What is the first electron affinity of chlorine (Cl)? It is 349 kJ/mol.

What is the first electron affinity of argon (Ar)? It is zero or negative, since the atom doesn't bind an extra electron.

The first electron affinity of potassium (K) is 48 kJ/mol.

Calcium (Ca) has a first electron affinity of 2.4 kJ/mol.